First-principles data

Calculations on TaPt5 (C2/m, monoclinic) (+1.5% (001) biaxial strain) with HSE06 yield a mean density of states in a window of roughly ±0.2 eV centred on EF of 0.450 states/eV per atom, a total energy per atom referenced to zero strain of 7.276 meV/atom and an average in-plane stress (tensile positive) of 4.886 GPa.

Calculations on BaZn2In2 (I4/mmm, tetragonal) with r2SCAN yield an avg. Bader charge (Ba) of 1.24 e, an avg. Bader charge (Zn) of -0.22 e and an avg. Bader charge (In) of -0.40 e.

With r2SCAN+rVV10, we obtain for WMoSe3S (P-6m2, hexagonal) a stiffness coefficient c11 of 207 GPa, a stiffness coefficient c12 of 47.8 GPa, a stiffness coefficient c13 of 11.0 GPa, a stiffness coefficient c33 of 48.5 GPa and a stiffness coefficient c44 of 15.7 GPa.

With PBEsol+DMFT, we obtain for Cr2AuSe4 (Fd-3m, cubic) a maximum long-time d-shell magnetic moment in the paramagnetic phase of 3.201 μ_B and a maximum equal-time d-shell moment of 3.433 μ_B.

With PBEsol, we obtain for VMo4 (R-3m, rhombohedral) a ρλ figure of merit for basal-plane transport of 7.313 10⁻¹⁶ Ω m², a ρ0λ along c of 6.918 10⁻¹⁶ Ω m², a Voigt-Reuss-Hill Poisson ratio ν_VRH of 0.302, a longitudinal acoustic velocity (polycrystalline average) of 6.630 km/s, an aggregate shear-wave velocity VS of 3.530 km/s and a ΘD (elastic) of 477.9 K.

With r2SCAN, we obtain for Ni2IrPd (R-3m) a principal component of the electric field gradient at the nickel site of -1.51 ×10²¹ V/m², an EFG asymmetry parameter η at the Ni site of 0.00, a size of the Ni NMR quadrupolar coupling CQ of 5.91 MHz, a highest Ni NQR frequency of 2.96 MHz, a principal component of the electric field gradient at the palladium site of 4.57 ×10²¹ V/m² and an EFG asymmetry parameter η at the Pd site of 0.00.

With r2SCAN, we obtain for BaMg2CoGa (P4/mmm, tetragonal) an unscreened Drude ħω_p of 2.09 eV, a lowest principal unscreened plasma frequency of 1.93 eV, a first (lowest) plasmon energy of 10.95 eV, a solar absorptance αs (opaque) of 54 %, a daylight transmission at 10 nm thickness of 27 % and a bandwidth of hyperbolic dispersion of 0.00 eV.

With r2SCAN+rVV10, we obtain for a-Ge46Te41Se13 (remark: a learned potential made the glass; this method failed its lab check; its conductivities tend to be low) a thermal conductivity at 600 K from Allen-Feldman theory of 0.163 W/(m K).

Calculations on Sr3Rh2Sn4 (C2/m, monoclinic) with r2SCAN yield a (ρλ)_max (worst transport axis) of 41.1 ×10⁻¹⁶ Ω m².

Calculations on KNa2BO3 (Pmmn, orthorhombic) with r2SCAN yield a potassium phonon band centre of 122 cm⁻¹, a sodium phonon band centre of 224 cm⁻¹, a boron phonon band centre of 887 cm⁻¹ and an oxygen phonon band centre of 433 cm⁻¹.

With r2SCAN+rVV10, we obtain for C28H32CdN2O4P2S4 (P-1, triclinic) an avg. Bader charge (N) of -1.33 e, an avg. Bader charge (H) of 0.06 e, an avg. Bader charge (Cd) of 1.12 e, an avg. Bader charge (C) of 0.12 e, an avg. Bader charge (P) of 2.57 e and an avg. Bader charge (O) of -1.26 e.

Calculations on holes in corundum-type In2O3 with r2SCAN+SOC yield a thermoelectric power (TEP) at 900 K with doping of 1e+18 per cubic centimetre of 932 μV K⁻¹, a thermoelectric power (TEP) at 900 K with doping of 1e+19 per cubic centimetre of 734 μV K⁻¹, a thermoelectric power (TEP) at 900 K with doping of 1e+20 per cubic centimetre of 536 μV K⁻¹ and a thermoelectric power (TEP) at 900 K with doping of 1e+21 per cubic centimetre of 339 μV K⁻¹.

With r2SCAN, we obtain for the (100) surface plane of LiFe2Ru6Al3 (Immm, orthorhombic) a WF of 4.67 eV.

With r2SCAN, we obtain for NiAs-type CrTe a stiffness coefficient c11 of 91.4 GPa, a stiffness coefficient c12 of 59.1 GPa, a stiffness coefficient c13 of 47.4 GPa, a stiffness coefficient c33 of 98.3 GPa and a stiffness coefficient c44 of 22.5 GPa.

Calculations on Co4Ga (P-1, triclinic) with r2SCAN yield a compression modulus of 183 GPa.

Calculations on MgHgZn2Se4 (P3m1, trigonal) with PBEsol yield a lowest Γ-point phonon frequency excluding acoustic modes (imaginary reported as negative) of 22.50 cm⁻¹, a κl,avg (300 K) of 2.518 W/(m K), a phonon thermal conductivity κph in the plane normal to c at room temperature of 3.202 W/(m K) and a directionally averaged lattice thermal conductivity at room temperature without isotope scattering of 2.592 W/(m K).

Calculations on Mg5Te4Se (P3m1, trigonal) (temp. 300 K) with r2SCAN+rVV10 yield a frequency at which the normalised accumulated lattice thermal conductivity for 100 nm crystallites reaches 50% of 53 cm⁻¹ and a frequency at which the normalised accumulated lattice thermal conductivity for 100 nm crystallites reaches 90% of 92 cm⁻¹.

With r2SCAN, we obtain for Ca3GaN3 (P63/m, hexagonal) (temp. 300 K) a κ_lat of 7.6 W/(m K), a lattice thermal conductivity without isotope scattering of 7.6 W/(m K), a lattice thermal conductivity including grain-boundary scattering (100 nm grains) of 4.5 W/(m K), a phononic thermal diffusivity of 3.6 mm²/s, an isochoric heat capacity per unit volume of 2.12 MJ/(m³ K) and an anharmonic linewidth/frequency (heat-capacity-weighted, %) of 1.5.

With r2SCAN, we obtain for Ni2InSn (Pmm2) a shear modulus μ of 52.6 GPa, a Young's modulus (Y) of 138 GPa, a Poisson ratio (ν) of 0.31, a calculated density of 8.58 g/cm3, a hydrostatic bulk modulus of 123 GPa and an elastic anisotropy index Aᵁ of 0.27.

With r2SCAN, we obtain for CaPdN (P42/mmc, tetragonal) a PDOS(EF) of calcium 3d orbitals per eV per atom of Ca of 0.13, a PDOS(EF) of palladium 4d orbitals per eV per atom of Pd of 0.50 and a PDOS(EF) of nitrogen 2p orbitals per eV per atom of N of 0.52.

With r2SCAN+U, we obtain for Ra3Ti3O8 (P-1, triclinic) an E_above_hull of 35 meV/atom, a calculated density of 7.58 g/cm3 and a formation enthalpy with spin-orbit coupling of -3.125 eV/atom.

With r2SCAN+SOC, we obtain for TaMoN (P4/nmm, tetragonal) (remark: The undoped crystal's own electrons and holes change the coefficient by 10 μV/K or more up to 10²¹ per cm³ at 300 K, up to 10²¹ at 600 K and up to 10²¹ at 900 K, and the second set's often at heavier doping and lower temperature too. Those values hang on the overlap, and on giving electrons and holes the same relaxation time. r2SCAN can close a real gap. HSE06 gives these bands no gap) an electrical conductivity per relaxation time σ/τ of the undoped material at room temperature of 600 ×10¹⁸ per Ω m s, an electrical conductivity per relaxation time σ/τ of the undoped material at 600 K of 590 ×10¹⁸ per Ω m s and an electrical conductivity per relaxation time σ/τ of the undoped material at 900 K of 580 ×10¹⁸ per Ω m s.

Calculations on perovskite GdCrO3 with r2SCAN+U+rVV10, without spin-orbit coupling, at 300 K yield an electron DOS mass of 4.81 m₀ and a hole DOS mass of 7.28 m₀.

Calculations on the (001) surface of Cu2BeSiS4 (I-42m) (ending in half a plane of Cu over 2 S) with r2SCAN yield a depth of empty surface states below the conduction band minimum of 0.10 eV and a tensile surface stress τ averaged over in-plane directions of -0.7 N/m.

Experimentally, Bi2Pt (cubic beta phase, Pa-3) has a Debye temperature of 199 K (single crystal, calorimetric, relaxation calorimetry). Calculations on Bi2Pt (Fm-3m, cubic) with r2SCAN yield a Voigt-Reuss-Hill Poisson ratio ν_VRH of 0.379, a longitudinal acoustic velocity (polycrystalline average) of 3.146 km/s, an aggregate shear-wave velocity VS of 1.390 km/s and a ΘD (elastic) of 156.9 K.

Calculations on Ca2AuGe2Si (Fmmm, orthorhombic) with r2SCAN yield an Au 5d orbital occupancy per atom of 9.7, a barycentre of the filled part of the Au 5d band referenced to the Fermi energy of -5.60 eV, a Ge 4s orbital occupancy per atom of 1.4, a barycentre of the filled part of the Ge 4s band referenced to the Fermi energy of -9.33 eV, a Ge 4p orbital occupancy per atom of 3.5 and a barycentre of the filled part of the Ge 4p band referenced to the Fermi energy of -3.30 eV.

Calculations on holes in Au2HfTe3 (C2/m, monoclinic) with HSE06+SOC yield a (S²σ/τ)_max at room temperature of 9.5 ×10¹⁰ W/(m K² s), a (S²σ/τ)_max at T = 600 K of 23 ×10¹⁰ W/(m K² s) and a (S²σ/τ)_max at T = 900 K of 36 ×10¹⁰ W/(m K² s).

With r2SCAN, we obtain for LaNiGa3 (I-4m2, tetragonal) a calculated density of 7.26 g/cm3.

Calculations on CrP2O8 (C2/c, monoclinic) with r2SCAN+U and HSE06 yield an optical permittivity ε_opt of 3.60, an ε_ion of 5.90, an optical index n of 1.90, an optical birefringence of 0.256, a reflectance in the transparent region below the gap of 0.096 and an αel of 15.6 Å³ per formula unit.

Calculations on YHfCo2 (P4/mmm, tetragonal) with r2SCAN yield a shear modulus μ of 66.8 GPa, a Young's modulus (Y) of 167 GPa, a Poisson ratio (ν) of 0.25, a calculated density of 9.17 g/cm3, a hydrostatic bulk modulus of 111 GPa and an elastic anisotropy index Aᵁ of 0.07.

With r2SCAN, we obtain for Li2TaSbO6 (R3, rhombohedral) a principal component of the electric field gradient at the tantalum site of -2.35 ×10²¹ V/m², an EFG asymmetry parameter η at the Ta site of 0.00, a size of the Ta NMR quadrupolar coupling CQ of 180 MHz, a highest Ta NQR frequency of 38.6 MHz, a principal component of the electric field gradient at the antimony site of -0.096 ×10²¹ V/m² and an EFG asymmetry parameter η at the Sb site of 0.00.

With r2SCAN, we obtain for Ag2ZnSiS2Se2 (Fmm2, orthorhombic) (using the Ag2ZnGeS2Se2 cell parameters) a lowest Γ-point phonon frequency excluding acoustic modes (imaginary reported as negative) of 41.29 cm⁻¹.